{"formula": "ordered CuBr₀.₇₅Cl₀.₂₅", "sg": "P4̄3m, No. 215", "xc": "GFN1-xTB (tight binding)", "volume per atom [Å^3/atom]": 23.5}
{"formula": "lanthanum aluminum germanide LaAlGe", "sg": "I4₁md, No. 109", "case": "biaxial ε_∥ = +2.4%, (001) plane", "xc": "PBEsol", "volume per atom [Å^3/atom]": 23.6, "expt.": "unstrained LaAlGe (I41md): volume 23.23 Å³/atom (diffraction)"}
{"formula": "BeLiO₃Sb", "sg": "P1̄, No. 2", "xc": "r²SCAN", "volume per atom [Å^3/atom]": 13.7}
{"formula": "potassium silver fluoride KAg₂F₆", "sg": "P4/m, No. 83", "xc": "r²SCAN", "volume per atom [Å^3/atom]": 16.8}
{"formula": "lanthanum palladium antimonide LaPdSb", "sg": "P6₃mc, No. 186", "xc": "r²SCAN", "volume per atom [Å^3/atom]": 25.5}
{"formula": "ordered GeTe₀.₈S₀.₂", "sg": "R3m, No. 160", "xc": "r2SCAN+D4", "volume per atom [Å^3/atom]": 26.4}
{"formula": "Cl₄CuNbO", "sg": "P4/n, No. 85", "xc": "r2SCAN+rVV10", "volume per atom [Å^3/atom]": 20.1}
{"formula": "zinc-blende BeO", "xc": "PBEsol", "volume per atom [Å^3/atom]": 6.8, "expt.": "BeO (P63mc): volume 6.90 Å³/atom (diffraction)"}
{"formula": "L12 In₃Y", "xc": "PBEsol", "volume per atom [Å^3/atom]": 23.8, "expt.": "volume 24.33 Å³/atom (diffraction)"}
{"formula": "B2 AuZn", "sg": "Pm3̄m, No. 221", "xc": "r²SCAN", "volume per atom [Å^3/atom]": 15.6, "expt.": "volume 15.58 Å³/atom (diffraction)"}
{"formula": "titanium tin sulfide TiSnS₃", "sg": "Pnma, No. 62", "xc": "r2SCAN+rVV10", "volume per atom [Å^3/atom]": 21.5}
{"formula": "ordered Ga₀.₅Al₀.₅N", "sg": "R3m, No. 160", "case": "biaxial ε_∥ = +1.6%, (0001) plane", "xc": "PBEsol", "volume per atom [Å^3/atom]": 11.2}
{"formula": "tungsten nitride WN", "sg": "P6₃/mmc, No. 194", "xc": "PBE", "volume per atom [Å^3/atom]": 10.2, "expt.": "WN (P-6m2): volume 10.23 Å³/atom (diffraction)"}
{"formula": "antifluorite Na2Se", "sg": "Fm-3m", "xc": "CHGNet 0.3.0 (machine-learned potential)", "volume per atom [Å^3/atom]": 26.9, "expt.": "volume 26.31 Å³/atom (diffraction)"}
{"formula": "wurtzite ZnSe", "sg": "P63mc", "xc": "PBEsol", "volume per atom [Å^3/atom]": 22.5, "expt.": "volume 22.39 Å³/atom (diffraction)"}
{"formula": "barium titanium sulfide Ba₃TiS₅", "sg": "Pnma, No. 62", "xc": "r2SCAN+rVV10", "volume per atom [Å^3/atom]": 28.0, "expt.": "Ba3TiS5 (I4/mcm): volume 27.40 Å³/atom (diffraction)"}